formula & space group & system & experiment & theory & result \\
\hline
tetragonal I5 In1 K4 & I4/m & - & - & PET-MAD-S 1.6+D3(BJ) (machine-learned potential) & bulk modulus 14 GPa \\
trigonal Br6 Cs1 Li1 Tc1 & P312 & - & - & r²SCAN+rVV10 shifted to the HSE06 gap & onset of direct absorption at 1 per μm 2.92 eV; calculated onset above band gap 0.03 eV; onset of direct absorption at 10 per μm 3.09 eV; direct absorption at 589 nm 0.00 per μm; efficiency of an ideal solar cell 0.5 μm thick by direct absorption 5.5 % \\
tetragonal Ag1 Ge1 In1 Te4 & I$\bar{4}$ & - & - & r²SCAN+rVV10 & field gradient Vzz (Ge) -0.026 ×10²¹ V/m²; field gradient's asymmetry (Ge) 0.00; quadrupole coupling size (Ge) 0.123 MHz; highest NQR line (Ge) 0.021 MHz; field gradient Vzz (Te) 39.9 ×10²¹ V/m²; field gradient's asymmetry (Te) 1 \\
rhombohedral In1 La4 Zn3 & R$\bar{3}$m & - & - & DFT (r2SCAN) & elastic constant (C11) 85.7 GPa; elastic constant (C12) 33.2 GPa; elastic constant (C13) 27.6 GPa; elastic constant (C33) 82.1 GPa; elastic constant (C44) 20.1 GPa; elastic constant (C14) -10.4 GPa \\
Au3Be4 & I4/mmm & - & - & DFT (r2SCAN) & density 12.16 g/cm³; energy above competing phases 38 meV/atom; cohesive energy 3.71 eV/atom; states at Fermi level 0.20 per eV per atom \\
tetragonal N2 Sr6 Te3 & I4/mmm & - & - & r²SCAN+rVV10 & mean phonon frequency (Sr) 114 cm-1; mean phonon frequency (N) 364 cm-1; mean phonon frequency (Te) 85 cm-1 \\
MgSb2O6 & P42/mnm & holes & - & r²SCAN + SOC & Seebeck coefficient at 900 K (doping 1e+18 per cm³) 700 μV/K; Seebeck coefficient at 900 K (doping 1e+19 per cm³) 502 μV/K; Seebeck coefficient at 900 K (doping 1e+20 per cm³) 306 μV/K; Seebeck coefficient at 900 K (doping 1e+21 per cm³) 134 μV/K \\
rhombohedral BAs (boron arsenide) & R$\bar{3}$m & - & BAs (F-43m): volume = 13.63 Å³/atom (diffraction) & DFT (r2SCAN) & volume 13.9 Å³/atom \\
orthorhombic Li6 Mg1 Te4 & Cmcm & - & - & r²SCAN+rVV10 & shear modulus 17 GPa; Young's modulus 41 GPa \\
monoclinic Co1 F8 Y2(1 1 $\bar{1}$) surface & C2/m & outermost layer F, subsurface YF, F and F, from the bulk band edges & - & hybrid DFT (HSE06) & surface ionization energy 7.33 eV \\
orthorhombic Al1 Ir1 Ru1 Ta1 & Pmmm & - & - & SCAN+rVV10 & density of states within about 0.2 eV of the Fermi level 0.427 states/eV per atom; mean Fermi velocity 5.319 10⁵ m/s \\
HgScTe & P4/nmm & - & - & DFT (r2SCAN) & bulk modulus 59 GPa \\